r2SCAN predicts that intermetallic La2Ni2Ga [C2/c, no. 15] has a computed band gap of 0.00 eV. BLYP+D3 predicts that In_Zn in ZnN6 (zinc nitride) [P1, no. 1] (site fraction 1/4) (remark: doubtful: it includes the strain energy of another functional's geometry) has a ΔE_sub of 1.18 eV. r2SCAN gives Yb(SeO3)Cl [Pnma, no. 62] (T/K = 300) a median speed of the phonons responsible for heat conduction along the easiest heat-flow direction of 2.2 km s⁻¹ and a median phonon lifetime (heat-carrying modes, κ_max direction) of 4.2 ps. In the lab, SrCaSi (Pnma) shows a volume of 30.63 Å³/atom (diffraction). r2SCAN gives SrCaSi [F-43m] an average volume per atom of 33.8 A^3/atom. r2SCAN with HSE06 band edges gives Hf_Mg in MgZn7Se8 (magnesium zinc selenide) [F-43m, no. 216] (remark: further charges may be stable) an unpaired electron number in the q = +2 state of 0.00 and an unpaired electron number in the q = +1 state of 1. r2SCAN gives Ni6Ge5 (nickel germanide) [C2/m, no. 12] an average net Bader charge per Ni atom of -0.12 e and an average net Bader charge per Ge atom of 0.14 e. r2SCAN+rVV10 predicts that Ba2CaGa2As4 (barium calcium gallium arsenide) [C2/m, no. 12] has a size of the Ca NMR quadrupolar coupling CQ of 3.76 MHz, a highest Ca NQR frequency of 0.805 MHz, a principal EFG component Vzz at the Ga site of -5.04 ×10²¹ V/m², an asymmetry parameter η of the Ga EFG tensor of 0.47, a size of the Ga NMR quadrupolar coupling CQ of 20.9 MHz and a highest Ga NQR frequency of 10.8 MHz. r2SCAN+U predicts that Ba3Cr2MoO9 [P63/mmc] (at 300 K) has a phononic part of the thermal conductivity of 6.4 W/(m·K), a phonon thermal conductivity of the isotopically pure crystal of 6.6 W/(m·K), a lattice thermal conductivity including grain-boundary scattering (100 nm grains) of 4.0 W/(m·K), a lattice thermal diffusivity of 2.6 mm²/s, a volumetric heat capacity at constant volume of 2.50 MJ/(m³ K) and a heat-capacity-weighted anharmonic linewidth (% of frequency) of 1.2. r2SCAN+rVV10 predicts that YP(100) deposited on Rb2HgO2(001) (remark: this method failed a lab check: work of separation) has a W_sep of 0.644 J/m2. r2SCAN predicts that LiSrAs (lithium strontium arsenide) [Pnma, no. 62] has a Li RMS displacement per axis at 298 K of 0.137 Å, a Sr RMS displacement per axis at 298 K of 0.104 Å and an As RMS displacement per axis at 298 K of 0.094 Å. r2SCAN predicts that the (100) surface of CsB5O8 [P21/c] (ending in O over O and BO, from the bulk band edges) has a conduction band minimum below the vacuum level of 1.48 eV. r2SCAN with HSE06 band edges gives N on O's site in ScTaO4 [Pnc2] (site 4c at 0.34 0.74 0.56) (remark: further charges may be stable) a (3+/2+) CTL above the VBM of 1.18 eV and a (3+/2+) CTL below the CBM of 4.06 eV. r2SCAN+rVV10 gives RbNaPuS3 [P21/m] an average volume per atom of 27.0 A^3/atom. r2SCAN predicts that intermetallic Ca2Ni7 [R-3m, no. 166] has a plasma energy of 3.02 eV, a vF,rms of 2.63 ×10⁵ m/s, a λ × ρ0 of 16.6 ×10⁻¹⁶ Ω m², an ωp,min of 2.29 eV, a largest principal plasma frequency of 3.33 eV and a ρ × λ (best axis) of 14.6 ×10⁻¹⁶ Ω m². r2SCAN predicts that intermetallic Sc3Mg3In2 [Pmmm, no. 47] has a plasma energy of 3.64 eV, a vF,rms of 4.22 ×10⁵ m/s, a λ × ρ0 of 17.3 ×10⁻¹⁶ Ω m², an ωp,min of 3.32 eV, a largest principal plasma frequency of 3.91 eV and a ρ × λ (best axis) of 14.4 ×10⁻¹⁶ Ω m². PBEsol+SOC predicts that TiCu [Cmmm] has a mean density of states in a window of roughly ±0.4 eV centred on EF of 1.084 states/eV per atom.